At the r²SCAN level, monoclinic BaPd(PO₄)₂ (space group C2/m) shows a conduction-band effective mass of 1.90 mₑ. At the rVV10 level, triclinic C₁₀H₁₀Br₂N₂ (space group P1̄) (at 1 GPa) shows a lowest ω_opt(Γ) (< 0 if imaginary) of 19.19 1/cm. At the r²SCAN level, orthorhombic Ta₅Co (space group Cmmm) shows an electron occupation of the 5d subshell per tantalum atom of 4.1, a Ta 5d-band center vs. E_F (occupied states) of -2.00 eV, an electron occupation of the 3d subshell per cobalt atom of 7.7 and a Co 3d-band center vs. E_F (occupied states) of -2.49 eV. According to r²SCAN+rVV10, orthorhombic BaCaZnP₂ (space group Cmc2₁) has a mass-specific isochoric heat capacity at 298 K of 0.383 kJ/(kg K). At the HSE06 level, cubic Cu₃AsSe₄ (space group P4̄3m) shows a volume of 22 Å3/atom. According to r²SCAN, Te in place of As at the interface of Al0.25Ga0.75As on GaAs(001) (1.56×10¹⁴ per cm²) has a segregation energy E_seg from the GaAs interior of 0.00 eV, a segregation energy E_seg from the Al₀.₂₅Ga₀.₇₅As interior of -0.01 eV and a dopant energy in bulk Al₀.₂₅Ga₀.₇₅As relative to bulk GaAs of 0.01 eV. As measured, unstrained HfS3 (monoclinic P2_1/m, P21/m) has a band gap of 2.45 eV (single crystal, UV-VIS absorption). At the r²SCAN+D3(BJ) level, monoclinic HfS₃ (space group P2₁/m) (+1% uniaxial strain along [100]) shows a calculated bandgap energy of 1.5 eV. In experiments on SrGa2S4 (orthorhombic layered, Fddd), the band gap is 3.93 eV (powder, UV-vis-NIR diffuse reflectance). According to HSE06, orthorhombic SrGa₂S₄ (space group Cccm) has a calculated bandgap energy of 3.9 eV. According to r²SCAN, tetragonal V₃O₆(AsO₄) (space group P4̄m2) has a NLO coefficient d_powder of 2.89 pm/V, a d_max for E(2ω) ∥ E(ω) of 3.95 pm/V and a Miller's rule coefficient Δ of 0.048 pm/V. According to r²SCAN+rVV10, tetragonal Sr₂CaCl₆ (space group P4₂/mnm) has a minimum calcium–chlorine bond distance d_min of 2.74 Å and a minimum strontium–chlorine bond distance d_min of 2.86 Å. According to r²SCAN, tetragonal AgIn₃P₂Te₂ (space group P4̄m2) has a volume of 30 Å3/atom. According to r²SCAN, tetragonal BeCdGe₂P₄ (space group I4̄) has a largest principal value of the r2SCAN BTE lattice thermal conductivity tensor at 300 K of 21.45 W/mK. At the Slack's formula on r²SCAN+U's elastic constants level, triclinic Cu₂Nb₂O₇ (space group P1̄) shows a lattice thermal conductivity estimated with the Slack equation at 300 K of 2.2 W/mK. At the the study of adsorption in HSE06 (starting from r²SCAN's structures) level, L12 YPd₃(111) (space group Pm3̄m) shows a DFT-HSE06 adsorption energy of atomic oxygen of 0.74 eV. At the r²SCAN level, rhombohedral TiW₃C₄(011̄2) (space group R3m) shows an E_surf of 3.3 J/m². At the r²SCAN+rVV10 level, a neutral Ac vacancy in Ac4PtSe3 (space group Cmmm) (site 4i at 0 0.25 0, Ac-rich) shows an unrelaxed defect formation energy of 2.80 eV and a net moment change of 0.0 Bohr magnetons.